crystal	symmetry	system	method	remark	result	observed
Al8Sc3Y	#160	-	DFT (r2SCAN)	-	elastic shear modulus 75.0 GPa; Young's modulus (Y) 177 GPa; transverse contraction ratio 0.18; D_calc 3.28 g/cc; hydrostatic bulk modulus 92.1 GPa; universal elastic anisotropy (AU) 0.03	-
CoNi	R-3m	at 9 GPa	SCAN	-	density of states within about 0.2 eV of the Fermi energy 0.961 states/eV per atom; mean magnitude of the group velocity on the Fermi surface 3.940 10⁵ m/s; spin polarization P close to the Fermi level -72.69 %; largest atomic spin magnetic moment 1.856 Bohr magnetons	CoNi (alloy, Fm-3m) at ambient pressure: ordered moment = 1.8 μB (for Co, neutron diffuse scattering)
M-YTaO4	C2/c	interstitial Ta, in the growth that favours it most	r2SCAN with HSE06 band edges	further charges may be stable	energy of formation for net charge +5 with the electron chemical potential at the VBM -12.76 eV; energy of formation for net charge +4 with the electron chemical potential at the VBM -9.58 eV; energy of formation for net charge +3 with the electron chemical potential at the VBM -6.63 eV; energy of formation for net charge +2 with the electron chemical potential at the VBM -3.00 eV; energy of formation for net charge 0 with the electron chemical potential at the VBM 5.01 eV	-
LuZrGe4	Amm2	-	DFT (r2SCAN)	-	reflectance (λ = 450 nm) 52 %; reflectance (λ = 550 nm) 54 %; reflectance (λ = 633 nm) 58 %; reflectance (λ = 650 nm) 59 %	-
Ti2ZrN2	#164	-	DFT (r2SCAN)	the magnetic order is undecided	total magnetic moment per atom 0.1 Bohr magnetons per atom	-
C15H6CuN7S	#31	-	r2SCAN+rVV10 shifted to the HSE06 gap	-	na(589 nm) 2.44; refractive index n along [010] at λ = 589 nm 2.07; n (E ∥ c, λ = 589 nm) 2.18	-
Rb4P2S6	P21/c	-	r2SCAN+rVV10	-	convex hull distance ΔE_hull 0.0 meV/atom; atomization energy per atom 3.53 eV/atom; D_calc 2.78 g/cc	-
YScN2	#99	-	hybrid DFT (HSE06)	-	theoretical minimum direct band gap 0.995 eV	-
DyRh2Si2	I4/mmm	-	DFT (r2SCAN)	-	volume per atom 16 Å3/atom	-
PuLiN2	#141	-	DFT (r2SCAN)	-	nearest-neighbour bond length d(Li–N) 2.20 Å; nearest-neighbour bond length d(Pu–N) 2.20 Å	-
Y3Mg3PdCuGa	P-6	-	DFT (r2SCAN)	-	volume per atom 22 Å3/atom	-
α-iodic acid	-	-	r2SCAN and r2SCAN+rVV10	-	refractive index for light polarized along the a axis 1.924; refractive index for polarisation parallel to the b-axis 2.096; n (E ∥ c) 2.038	refractive index = 1.98 (α, at 633 nm), refractive index = 1.96 (α, single crystal, at 633 nm, along c)
beta-YF3-type gadolinium trifluoride	-	(1 0 0) face, 9.8 Å thin film	DFT (PBEsol)	-	largest atomic spin magnetic moment 6.885 Bohr magnetons	-
Ti7Rh4Ir2B8	Pm	-	DFT (r2SCAN)	-	ρλ figure of merit along the worst transport axis 121 ×10⁻¹⁶ Ω m²	-
Nb3Ge5	P-421m	-	DFT (r2SCAN)	-	total magnetic moment per atom 0.0 Bohr magnetons per atom	-
AlTlP2S7	#5	-	r2SCAN+SOC	-	r2SCAN gap with SOC 2.47 eV	-
Bi6SeO12	#148	vanadium incorporated on the Bi sublattice	hybrid DFT (HSE06)	further charges may be stable	transition level (+2/0) above Ev 0.72 eV; transition level (+2/0) below Ec 2.31 eV	-
Ga4Pt2SrBa	#38	-	DFT (r2SCAN)	-	L* 78; colour parameter a* 1; CIELAB b* 13; C* 13	-
Al2TeO6	#136	(1 0 0) face	DFT (r2SCAN)	-	surface energy σ 1.7 J/m²	-
Cd2Hg2MgTe5	#119	-	r2SCAN+rVV10	-	volume per atom 34 Å3/atom	-
La6CO3N2	C2/m	-	DFT (r2SCAN)	-	2p-projected electron count per O site in the occupied bands 4.8; oxygen 2p band centre (filled states only, Fermi level at zero) -4.68 eV; 2p-projected electron count per N site in the occupied bands 4.0; nitrogen 2p band centre (filled states only, Fermi level at zero) -2.71 eV	-
AlCuPtTi	#216	-	DFT (r2SCAN)	doubtful	electron-phonon coupling constant λ 0.404; electronic mean free path ℓ at 300 K 3.165 nm	-
SrY2O4	Cmcm	Mg on Y's site	hybrid DFT (HSE06)	-	donor level (+1/0) above Ev 0.80 eV; donor level (+1/0) below Ec 3.90 eV; acceptor level (0/-1) above Ev 0.91 eV; acceptor level (0/-1) below Ec 3.79 eV	-
BaRbSb	#129	-	DFT (r2SCAN)	-	volume per atom 52 Å3/atom	-
AgPdY2	#123	-	N12	-	density of states within about 0.4 eV of the Fermi energy 0.749 states/eV per atom	-
In0.375Al0.375Ga0.25As/GaSb0.4375As0.5625 heterostructure on InP(001)	-	-	HSE06+SOC	-	conduction band offset ΔEc (positive if lower in In0.375Al0.375Ga0.25As) 0.024 eV; valence band offset ΔEv (positive if lower in GaSb0.4375As0.5625) -0.505 eV; theoretical band gap Eg of In0.375Al0.375Ga0.25As 1.171 eV; theoretical band gap Eg of GaSb0.4375As0.5625 0.690 eV	-
Zr3Rh	Cmcm	-	DFT (r2SCAN)	-	ωp 3.1 eV; r.m.s. band velocity at the Fermi level 0.27 ×10⁶ m/s; ħω_ln 13 meV; λ-weighted rms phonon frequency √⟨ω²⟩ 15 meV; Eliashberg function moment 2∫ω α²F(ω) dω 190 meV²; phonon energy at which the cumulative electron-phonon coupling λ(ω) reaches half its total 14 meV	-
AcSrCsBr6	#163	-	r2SCAN+rVV10	-	nearest-neighbour bond length d(Ac–Br) 3.04 Å; nearest-neighbour bond length d(Sr–Br) 3.04 Å; nearest-neighbour bond length d(Cs–Br) 3.58 Å	-
MnSbO4	#109	-	r2SCAN+U	-	total magnetic moment per atom 0.7 Bohr magnetons per atom	-
tricalcium aluminate (Ca3Al2O6)	#146	-	PBE0	-	electronic part of the relative permittivity (εel) 2.84; frequency of the lowest-lying optic mode at the zone centre 64 1/cm; highest phonon frequency at Γ with the non-analytical term correction 973 1/cm	-
crystalline WAlN2/amorphous HfSiO4 interface, with 4.5 interfacial O atoms per nm²	-	-	r2SCAN with HSE06 band edges	a learned potential made the glass; doubtful	hole barrier height 4.044 eV	-
F-43m LiZnP(110) on F-43m AlAs(110)	-	-	r2SCAN+rVV10	-	interface separation energy 1.72 J/m²; shortest interfacial contact distance 2.39 Å; interface dipole potential -0.886 eV	-